Simulation summary

In the lab, ZnCu (zhanghengite, Pm-3m) shows a density of 8.32 g/cm³ (calculated from X-ray cell). According to PBEsol, ZnCu (space group P63/mmc) has a crystallographic density Dx of 8.663 g/cm³, a mean NN distance of 2.565 Å, an a-axis length of 2.626 Å, a c of 8.276 Å and a Zn-site bond length averaged over the 12 nearest neighbours of 2.595 Å.
At the r²SCAN level, Fe3Cl8 (space group P1) shows a magnetic moment per atom of 0.55 μ_B/atom.
When AgBr (phase not stated) is measured, the smallest direct gap is 4.44 eV (4.2 K, exciton peak plus binding energy, optical absorption). According to r²SCAN, rock-salt AgBr (space group Fm-3m) has a theoretical minimum direct energy gap of 3.184 eV.
At the PET-OMat, harmonic, on a structure that the potential relaxed and DFT didn't level, Li2SrOs2O7 (space group I4/mmm) shows a lowest Γ-point optical phonon frequency from a machine-learned potential (negative if imaginary) of 87 cm^-1, a MLIP highest zone-center phonon frequency without the non-analytical correction of 697 cm^-1, a phonon ω_min over cell-doubling q (ML potential, < 0 if imaginary) of -95 cm^-1, a frequency of the most unstable phonon mode with a machine-learned interatomic potential (negative, or 0 if all modes are stable) of -95 cm^-1 and a maximum phonon frequency (machine-learning potential) of 785 cm^-1.
At the r2SCAN+U level, Ac2CoFeO6 (space group C2/m) shows a formation energy per atom of -2.71 eV atom⁻¹.
According to SevenNet-l3i5 (machine-learned potential), tetragonal diplatinum silicide (remark: doubtful: this method may have relaxed the cell to another structure than the given one) has a minimum optical phonon frequency ω_min at the Γ point (imaginary modes negative) of 127.3 cm^-1.
At the r²SCAN level, Tl4TiO4 (space group I41/a) shows a formation energy per atom of -1.56 eV atom⁻¹.
At the HSE06 level, CsBi3Se5 (space group Pnma) shows a theoretical bandgap energy of 1.65 eV.
According to PBE+D3(BJ), a nanosheet of skippenite (Bi2Se2Te) (space group R-3m) (layer count 1) has an energy of cleavage of 0.42 J m⁻².
According to r²SCAN, Pb3HgS4 (space group Amm2) has a formation energy per atom of -0.54 eV atom⁻¹.
At the r2SCAN+D4 level, C5H4OS2Br2 (space group C2/c) shows a crystallographic density Dx of 2.41 g/cm³ and an E_compound − E_competing phases of 213 meV/atom.
At the r²SCAN level, K2BaPt3P3 (space group P-6m2) shows a smallest principal value of ħω_p of 0.12 eV, a solar absorptivity of a planar surface of 46 %, a LSPR quality factor −ε′/ε″ (λ = 532 nm) of 1.20, a reflectance R at λ = 532 nm of 60 %, a visible light transmittance of a film 10 nm thick of 62 % and an absolute reflectance anisotropy between polarizations at 532 nm of 59 points.
According to PBEsol, MgCuGe (space group P4/nmm) has a mean atomic volume of 16.2 Å³/atom.
As measured, SiO2 (P3221) at ambient pressure has a volume of 12.57 Å³/atom (diffraction). According to r²SCAN, β-cristobalite SiO2 (space group I-42d) (at 4 GPa) has a mean atomic volume of 13.0 Å³/atom.
According to r2SCAN+U, Ba2CrOsO6 (space group P-3m1) has a crystallographic density Dx of 7.07 g/cm³.
At the r2SCAN+rVV10 level, cesium lead fluoride (space group Pnma) shows a formation energy per atom of -2.73 eV atom⁻¹.
At the r2SCAN+rVV10 level, LiInI (space group C2/m) shows a formation energy per atom of -0.82 eV atom⁻¹.
At the r²SCAN level, wurtzite-stannite Cu2MgSiSe4 shows an isotopically pure average lattice thermal conductivity at 300 K (r2SCAN, BTE) of 3.56 W/m-K and a τ_4ph⁻¹/τ_tot⁻¹ for heat-carrying modes (r2SCAN-BTE, T = 300 K) of 13 %.
According to r2SCAN+rVV10, Cs5Pd2Pb8 (space group Cmmm) has a crystallographic density Dx of 6.81 g/cm³, an E_compound − E_competing phases of 81 meV/atom, a cohesive energy of 2.79 eV atom⁻¹ and an electronic DOS g(EF) of 0.28 per eV per atom.
At the PET-OMAD-S (machine-learned potential) level, half-Heusler titanium cobalt antimonide (-1.2% (001) biaxial strain) shows an energy relative to the unstrained structure of 4.409 meV/atom and an average of the two in-plane principal stresses (tension taken as positive) of -3.620 GPa.
According to a symmetry test for piezoelectricity, KSr2IO6 (space group R-3) has a max. harvester FoM e31,f²/ε of 0.0 GPa, a hydrostatic piezoelectric coefficient dh of 0.0 pC/N, a largest shear component of the piezoelectric tensor dij of 0.0 pC/N and a maximum thickness-shear electromechanical coupling coefficient k² of 0.0 %.
According to r2SCAN+U, Ba2VSi2O7Te (space group Pba2) has a theoretical minimum vertical gap between the valence and conduction bands of 0.55 eV.
According to PBEsol, the (001) surface of PdSi (space group P4/nmm) (20.1 Å film) (remark: doubtful) has an average DOS within approximately ±0.2 eV of the Fermi level of 0.271 states/eV per atom.
According to r²SCAN, Li4Lu3YO8 (space group P-4m2) has a crystallographic density Dx of 6.64 g/cm³, an E_compound − E_competing phases of 13 meV/atom and a cohesive energy of 6.05 eV atom⁻¹.
According to PBEsol, YScN2 (space group P4/mmm) has a mean atomic volume of 12.8 Å³/atom.
At the r²SCAN level, Rb3Nb(O2)4 (space group I-42m) shows a mean atomic volume of 16.7 Å³/atom.
Measurements on TaS2 (phase not stated) find a formation enthalpy of -354 kJ/mol (298.15 K). According to r2SCAN+rVV10, 4Hb-tantalum disulfide has a formation energy per atom of -1.20 eV atom⁻¹.
At the r²SCAN level, kesterite-type copper zinc germanium selenide shows a Debye velocity vD of 2.60 km s⁻¹, a longitudinal sound velocity along the fastest direction of 4.73 km s⁻¹, a minimum sound velocity over all directions of 1.85 km s⁻¹, a polycrystalline acoustic impedance of 24.6 MRayl and a minimum lattice thermal conductivity at 300 K (Cahill model) of 0.61 W/m-K.
At the HSE06 level, K2NaAlH6 (space group Fm-3m) shows a theoretical minimum vertical gap between the valence and conduction bands of 3.89 eV, a crystallographic density Dx of 1.69 g/cm³ and an E_compound − E_competing phases of -23 meV/atom.
At the r2SCAN+rVV10 level, Pd3AgZn2Te2 (space group Pmma) shows a crystallographic density Dx of 9.37 g/cm³, an E_compound − E_competing phases of 156 meV/atom, a cohesive energy of 3.39 eV atom⁻¹ and an electronic DOS g(EF) of 0.38 per eV per atom.
At the r2SCAN+rVV10 level, Pb2OICl (space group Cmme) shows a magnetic moment per atom of 0.00 μ_B/atom.
When TiS (hexagonal, P63/mmc) is measured, the density is 4.46 g/cm³ (theoretical density). At the r²SCAN level, titanium monosulfide (space group P-6m2) shows a crystallographic density Dx of 4.47 g/cm³, a cohesive energy of 5.47 eV atom⁻¹ and an electronic DOS g(EF) of 0.15 per eV per atom.